How well do first-principles methods describe rutile-type NiF2?

Néel temperature. Calculations give 53 K with r²SCAN+U and 53 K with r²SCAN+U fit to orders, Monte Carlo. Experiment gives 73 K (to weak ferromagnet).

Volume. Calculations give 11.16 Å³/atom with optB86b-vdW, 10.3 Å³/atom with LDA, 11.01 Å³/atom with PBEsol, at 300 K with vibrations, on the crystal relaxed again in that, 11.22 Å³/atom with PBE0, 12.02 Å³/atom with vdW-DF2, 11.49 Å³/atom with GGA-PBE, 10.9 Å³/atom with GGA-PBEsol, 11.24 Å³/atom with HSE, 11.37 Å³/atom with PBE+U, 11.94 Å³/atom with revPBE, 10.99 Å³/atom with AM05, 11.86 Å³/atom with BEEF-vdW, 11.01 Å³/atom with r²SCAN and 11.05 Å³/atom with vdW-DF-cx. Experiment gives 11.11 Å³/atom (diffraction), 11.11 Å³/atom (diffraction) and 11.12 Å³/atom (diffraction).

Curie-Weiss temperature. Calculations give -82 K with r²SCAN+U fit to orders and -84 K with r²SCAN+U. Experiment gives -115.6 K (rutile, magnetic susceptibility) and -116 K (tetragonal).

Lattice constant a. Calculations give 4.684 Å with LAK, 4.666 Å with r²SCAN-L, 4.72 Å with GGA-PBE, 4.628 Å with OFR2, 4.67 Å with rev-vdW-DF2, 4.759 Å with PBE+U, 4.615 Å with HSEsol, 4.545 Å with LDA, 4.678 Å with HSE, 4.774 Å with vdW-DF2, 4.634 Å with GGA-PBEsol, 4.649 Å with r²SCAN, 4.675 Å with PBE0 and 4.71 Å with B3LYP. Experiment gives 4.651 Å (tetragonal).

C11. Calculations give 146 GPa with r²SCAN+U, 146 GPa with r²SCAN+D3, 133 GPa with rVV10, 142 GPa with AM05, 148 GPa with r²SCAN, 145 GPa with PBE0, 144 GPa with HSE, 156 GPa with r²SCAN0, 147 GPa with GGA-PBEsol, 165 GPa with LDA, 134 GPa with vdW-DF3-opt2, 145 GPa with r²SCAN+D4, 131 GPa with GGA-PBE and 126 GPa with BLYP. Measurements give 145 GPa (300 K, ultrasonic pulse superposition).

Density. Calculations give 4.81 g/cm³ with r²SCAN+U, 4.656 g/cm³ with GGA-PBE, 4.908 g/cm³ with GGA-PBEsol and 4.84 g/cm³ with r²SCAN. Measurements give 4.72 g/cm³ (pycnometry in benzene), 4.7 g/cm³ (tetragonal) and 4.82 g/cm³ (rutile).

Bulk modulus. Calculations give 129 GPa with r²SCAN, 125 GPa with r²SCAN+U, 129 GPa with r²SCAN+D4, 108.1 GPa with GGA-PBE, 118 GPa with AM05, 119 GPa with PBE0, 103 GPa with PBE+U, 118 GPa with optB86b-vdW, 117.9 GPa with SevenNet-l3i5 (machine-learned potential), 119 GPa with RPA, on the r²SCAN+U structure, 118 GPa with HSE, 118 GPa with PBEsol, Reuss's bound at 300 K, on the crystal relaxed again in that, 147 GPa with LDA and 126.4 GPa with GGA-PBEsol. Experiment gives 119 GPa.

Heat capacity at 300 K. Calculations give 63 J/(K mol NiF2) with r²SCAN+U, quasi-harmonic to first order, at constant pressure, with the electrons' part, if any. In the lab it is 64.2 J/(mol K) (heat capacity, rutile, 300 K), 15.31 cal/(mol K) (heat capacity, 298 K) and 64.03 J/(mol K) (heat capacity, 298.15 K).

Formation energy. Calculations give -2.256 eV/atom with r²SCAN, -1.759 eV/atom with LDA, -1.707 eV/atom with GGA-PBE, -1.651 eV/atom with RPBE, -1.64 eV/atom with GGA-PBEsol, -1.86 eV/atom with BEEF-vdW, with its ensemble's spread, -1.69 eV/atom with revTPSS, -2.015 eV/atom with MS2, -2.482 eV/atom with HSE, -1.885 eV/atom with optB88-vdW, -2.436 eV/atom with HSEsol, -2.495 eV/atom with PBE0, -1.894 eV/atom with rVV10 and -1.846 eV/atom with OFR2. In the lab it is -657 kJ/mol, or -2.27 eV/atom (formation enthalpy, tetragonal, 298 K), -652 kJ/mol, or -2.25 eV/atom (formation enthalpy, rutile), -157.2 kcal/mol, or -2.272 eV/atom (formation enthalpy, 298 K) and -651.5 kJ/mol, or -2.251 eV/atom (formation enthalpy, 298 K).

Cohesive energy. Calculations give 4.5 eV/atom with r²SCAN+rVV10, 4.07 eV/atom with GGA-PBE, 4.39 eV/atom with r²SCAN and 4.03 eV/atom with RPA, on the r²SCAN+U structure. In the lab it is 4.26 eV per atom (heats of formation).